Measured properties

Researchers measured ZnSb (Pbca, Z = 8, diffraction) and found that its unit-cell volume is 390.6 Å³.

Researchers measured LaPb6ClO7 (C2/m, 60 atoms per cell, 293 K, diffraction) and found that its unit-cell volume is 1242 Å³.

When Nb2GaC (P63/mmc, 8 atoms per cell, powder) is measured, the unit-cell volume is 115 Å³.

Researchers measured Be (β, bcc, Im-3m, 2 atoms per cell) and found that its unit-cell volume is 16.6 Å³.

Researchers measured W5Si3 (W5Si3 type, tI32, I4/mcm, Z = 4) and found that its unit-cell volume is 458.4 Å³.

When Ba2CoMoO6 (Fm-3m, Z = 4, 295 K, powder X-ray diffraction) is measured, the unit-cell volume is 529.1 Å³.

Researchers measured TlMo6O17 (trigonal, P-3m1, 24 atoms per cell) and found that its unit-cell volume is 375.2 Å³.

Researchers measured CaCO3 (calcite, R-3c, hexagonal axes, 30 atoms per cell) and found that its unit-cell volume is 367.5 Å³.

When MnCoGe (hexagonal Ni2In type, P63/mmc, Z = 2, 408 K) is measured, the unit-cell volume is 78.03 Å³.

Researchers measured Sr3Li2 (P42/mnm, Z = 4, diffraction) and found that its unit-cell volume is 792.6 Å³.

When K2Zn(CN)4 (H1_1 (spinel type), Fd-3m, Z = 8, diffraction) is measured, the unit-cell volume is 1986 Å³.

Researchers measured Cs2NaScBr6 (elpasolite (cubic K2NaAlF6 type), Fm-3m, Z = 4, powder X-ray diffraction) and found that its unit-cell volume is 1357 Å³.

Researchers measured MgCuAs (P4/nmm, 6 atoms per cell, diffraction) and found that its unit-cell volume is 97.87 Å³.

Researchers measured BaTiO3 (R3m, hexagonal axes, Z = 3, diffraction) and found that its unit-cell volume is 192.6 Å³.

Researchers measured CaClF (P4/nmm, Z = 2) and found that its unit-cell volume is 103.4 Å³.

Researchers measured C3H4O3N (P-1, Z = 4, 120 K, diffraction) and found that its unit-cell volume is 389.1 Å³.

Researchers measured Cu3Au (Cu3Au I, Pm-3m, Z = 1, 291 K, X-ray diffraction) and found that its unit-cell volume is 52.64 Å³.

When CuFe2O4 (spinel, Fd-3m, 56 atoms per cell, X-ray powder diffraction) is measured, the unit-cell volume is 586.2 Å³.

Researchers measured Y3Ni2 (P41212, Z = 16, diffraction) and found that its unit-cell volume is 1847 Å³.

When C (hexagonal, P63/mmc, 4 atoms per cell, 293 K) is measured, the unit-cell volume is 35.15 Å³.

When Sr3In11 (Immm, Z = 2, 170 K, diffraction) is measured, the unit-cell volume is 786.8 Å³.

When SrPSe3 (P21/c, Z = 4, diffraction) is measured, the unit-cell volume is 533.6 Å³.

Researchers measured CrMn4SiB2 (alloy, I4/mcm, 32 atoms per cell, powder XRD) and found that its unit-cell volume is 327.7 Å³.

Researchers measured Hg2I2 (D3_1 type, I4/mmm, 8 atoms per cell) and found that its unit-cell volume is 282.9 Å³.

Researchers measured Sc2CrRh5B2 (P4/mbm, 20 atoms per cell, 298 K) and found that its unit-cell volume is 267.9 Å³.

Researchers measured Mg17Al12 (I-43m, 58 atoms per cell) and found that its unit-cell volume is 1171 Å³.

When GdFe3B4O12 (R32, hexagonal axes, Z = 3, 297 K, diffraction) is measured, the unit-cell volume is 592.1 Å³.

When FeTe2 (pyrite, Pa-3, 12 atoms per cell, synthesized under high pressure) is measured, the unit-cell volume is 249.3 Å³.

When GaS (R3m, hexagonal axes, Z = 6, powder, X-ray diffraction) is measured, the unit-cell volume is 262.6 Å³.

When TlHg5Cl11 (C2/m, Z = 2, diffraction) is measured, the unit-cell volume is 940.7 Å³.

Researchers measured In (I4/mmm, 2 atoms per cell, diffraction) and found that its unit-cell volume is 52.29 Å³.

When Al3Ta (D022, I4/mmm, Z = 2) is measured, the unit-cell volume is 126.3 Å³.